DFT results

Calculations on P21/c Bi2O3(010) on top of C2/c LuNbO4(010) with r2SCAN+rVV10 yield an interface separation energy of 0.44 J/m², a closest atomic contact across the interface of 2.20 angstrom and an interface dipole of -0.64 eV.

With DD-r2SCANH, we obtain for Cs2SmReN4 (Pmn21) (remark: 4f levels left out) a calculated electronic band gap of 3.61 eV.

With r2SCAN, we obtain for Co4Pt2Cu3Ni3 (Pmm2) (1 + 1 superlattice) a total magnetic moment per atom of 0.84 Bohr magnetons per atom.

Calculations on K4Be3O5 (C2/c) (at 300 K) with r2SCAN yield a cubic anharmonic force as a percentage of the harmonic force at classical thermal displacements of 17, a four-phonon share of heat-carrying phonon scattering in per cent of 17 and a Wigner coherence term as a percentage of total κL of 28.

Calculations on AcOBr (actinium oxybromide) (P4/nmm) with r2SCAN yield a root-mean-square displacement of Ac along one axis at 0 K of 0.030 angstrom, a root-mean-square displacement of O along one axis at 0 K of 0.058 angstrom and a root-mean-square displacement of Br along one axis at 0 K of 0.048 angstrom.

With r2SCAN+U, we obtain for Mn2ZrGe4O12 (P4/nbm) (at 600 K) a lattice thermal conductivity κL in the a direction of 2.3 W/m-K, a b-axis lattice thermal conductivity of 2.3 W/m-K and a lattice part of the thermal conductivity along c of 2.6 W/m-K.

With EAM (force field), we obtain for ordered Ta5Mo0.5W0.5 (C2/m) (-1.5% biaxial strain in the (001) plane) a lowest ω_opt(Γ) (< 0 if imaginary) of 70.01 cm^-1.

Calculations on Y4GaTeS2 (P2/m) with r2SCAN yield a Bader partial charge averaged over Y sites of 1.70 e, a Bader partial charge averaged over Ga sites of -2.02 e, a Bader partial charge averaged over Te sites of -1.48 e and a Bader partial charge averaged over S sites of -1.64 e.

With r2SCAN, we obtain for Ba2CaMg9 (R-3m) a Bader partial charge averaged over Ba sites of 0.91 e, a Bader partial charge averaged over Ca sites of 1.34 e and a Bader partial charge averaged over Mg sites of -0.35 e.

Calculations on KNiPaS4 (P-1) with r2SCAN yield an electron effective mass for density of states calculations of 11 m_0, an effective density of states in the conduction band at 300 K of 9.6e+20 cm^-3, an energy separation to the next conduction band of the same spin of 0.04 eV, an effective hole mass of 3.0 m_0, a hole density-of-states effective mass of 6.2 m_0 and a hole effective density of states (Nv) at 300 K of 3.9e+20 cm^-3.

Calculations on Sc2Ni2Si (Immm) with PBEsol+DMFT yield a maximum dynamically screened moment of a d shell in the paramagnetic state of 0.034 μB, a maximum instantaneous local moment of a d shell of 0.990 μB and a mass enhancement m*/m of 1.065.

Calculations on rucklidgeite (PbBi2Te4) with r2SCAN with spin–orbit coupling (remark: The undoped crystal's own electrons and holes change the coefficient by 10 μV/K or more up to 10¹⁹ per cm³ at 300 K, up to 10²⁰ at 600 K and up to 10²⁰ at 900 K, and the second set's often at heavier doping and lower temperature too. Those values hang on the gap, and on giving electrons and holes the same relaxation time. r2SCAN usually makes a gap too narrow. HSE06 gives these bands a gap of 0.11 eV) yield an intrinsic carrier concentration at 300 K of 1.5e+18 cm^-3, an intrinsic carrier concentration at 600 K of 1.2e+19 cm^-3 and an intrinsic carrier concentration at 900 K of 3.4e+19 cm^-3.

With r2SCAN, we obtain for MgNb2Co2 (P4/mbm) a formation energy of -0.01 eV/atom.

With r2SCAN with HSE06 band edges, we obtain for the O_Br defect in Pb2(BO3)Br (P321) (in the growth that favours it most) a formation energy with the Fermi level at midgap of 1.37 eV.

Calculations on Ir3Pt (R-3m) with r2SCAN yield a N(EF) including spin-orbit coupling of 1.04 per eV per atom and an atomisation energy per atom including spin-orbit effects of 6.04 eV/atom.

With non-SCC DFTB (tight binding), we obtain for 15R-silicon carbide (+1.6% uniaxial strain along [11-20]) an energy relative to the unstrained structure of 3.530 meV per atom and an applied uniaxial stress (σ > 0 for tension) of 6.523 GPa.

Calculations on Ba2MgSe3 (Pnma) (at 300 K) with r2SCAN+rVV10 yield a median velocity of phonons carrying heat along the best-conducting direction of 1.3 km/s and a median lifetime of phonons carrying heat along the best-conducting direction of 9.8 ps.

With r2SCAN with HSE06 band edges, we obtain for the V_Al defect in Ag2Al2TeS3 (C2) (in the growth that favours it most) a defect formation energy ΔHD,q (q = +3, EF = EV) of 1.63 eV, a defect formation energy ΔHD,q (q = +2, EF = EV) of 1.80 eV, a defect formation energy ΔHD,q (q = +1, EF = EV) of 2.11 eV, a defect formation energy ΔHD,q (q = 0, EF = EV) of 2.88 eV, a defect formation energy ΔHD,q (q = -1, EF = EV) of 3.98 eV and a defect formation energy ΔHD,q (q = -2, EF = EV) of 5.37 eV.

With MACE-MPA-0 (machine-learned potential), we obtain for PtAu2In (P4/mmm) a volume of 17.9 Å3/atom.

Calculations on RbPuI4 (C2/m) with r2SCAN+rVV10 yield a total magnetic moment per atom of 0.83 Bohr magnetons per atom.

With r2SCAN, we obtain for YPd2Al (P63/mmc) a Bader partial charge averaged over Y sites of 1.77 e, a Bader partial charge averaged over Pd sites of -1.60 e and a Bader partial charge averaged over Al sites of 1.44 e.

With r2SCAN, we obtain for YCu4Si2 (Cmmm) a first-neighbor distance r(Cu–Si) of 2.33 angstrom and a first-neighbor distance r(Y–Si) of 3.06 angstrom.

Calculations on the V_O^0 defect (site 3 of 3) in Ba2LaTi2O7 (I4/mmm) (24-atom cell, from the pure elements) with WC (remark: doubtful: it includes the strain energy of another functional's geometry) yield an E_form of 6.13 eV.

With Boltzmann equation in PBEsol, we obtain for rutile germanium dioxide (temperature: 300) an average lattice thermal conductivity at 300 K from the Boltzmann transport equation (PBEsol) of 41.14 W/m-K, a smallest principal value of the PBEsol BTE lattice thermal conductivity tensor at 300 K of 34.06 W/m-K, a ratio of highest to lowest directional lattice thermal conductivity at 300 K from the Boltzmann transport equation with PBEsol of 1.62, a PBEsol-BTE average phonon linewidth normalized by frequency at 300 K of 0.91 % and a κC/(κP + κC) at T = 300 K (PBEsol phonon BTE) of 0.59 %. Measurements on GeO2 (P42/mnm) find a thermal conductivity of 52.9 W/(m K) (film, 1100 nm, along c, 300 K, time-domain thermoreflectance).

Calculations on MnSO3·3H2O (P21/c) with r2SCAN+U+rVV10 yield a formation energy relative to the convex hull of 28 meV per atom and a mass density of 2.51 g cm⁻³. Experiment gives MnSO3(H2O)3 (Pnma) a density of 2.4 g/cm³ (single crystal).

Calculations on a random solid solution of Ta1.5V0.5O5 (C2/c) with r2SCAN yield a volume of 11.6 Å3/atom.

Calculations on Ba5P2O2 (Ima2) with r2SCAN and r2SCAN+rVV10 yield a static k value of 20.1.

Calculations on BiScIn2S6 (P21/m) with r2SCAN+rVV10 yield an elastic modulus c11 of 56.2 GPa, an elastic modulus c12 of 17.0 GPa, an elastic modulus c13 of 19.9 GPa, an elastic modulus c22 of 96.4 GPa, an elastic modulus c23 of 26.2 GPa and an elastic modulus c33 of 64.6 GPa.

With r2SCAN with spin–orbit coupling, we obtain for Sr4SbTe2Br (I4/mmm) a valence-band spin splitting of 0.00 meV, a linear-in-k valence-band spin-splitting parameter of 0.00 eV Å, a CB spin splitting of 0.00 meV and a spin-splitting coefficient α for conduction electrons of 0.00 eV Å.

Calculations on the Cd_Al defect (4-fold site) in Sr2Pt4Al3Si (C222) (1 in 9) with r2SCAN yield a substitution energy of 1.09 eV.

With r2SCAN, we obtain for Ta4MoIr5 (P4/mmm) a volume-normalised absorption cross-section of a small spherical particle in water over 400–700 nm of 8.5 μm²/μm³ and a volume-normalised absorption cross-section of a small spherical particle in water over 700–1350 nm of 7.0 μm²/μm³.

With r2SCAN, we obtain for Mg2SnGeN4 (Pmn21) (remark: doubtful: two programs disagree under PBEsol) a formation energy of -0.60 eV/atom.